BaH2SeI2 (Pnma) | r²SCAN | formation energy -1.05 eV per atom
NbSmO4 (C2/c) | PBEsol, quasi-harmonic to first order | mean linear thermal expansion at 300 K by PBEsol 10.0 10⁻⁶/K | mean linear thermal expansion from 300 to 1000 K by PBEsol 11.1 10⁻⁶/K | mean Grüneisen parameter at 300 K by PBEsol 1.66 | thermal pressure coefficient at 300 K by PBEsol 4.16 MPa/K
wurtzite AlN (P63mc) | LDA | volume 10.3 Å³ per atom; vs expt.: volume 10.43 Å³/atom (diffraction)
ordered Sc0.5Al0.5N (R-3m) | LDA | computed band gap 0.63 eV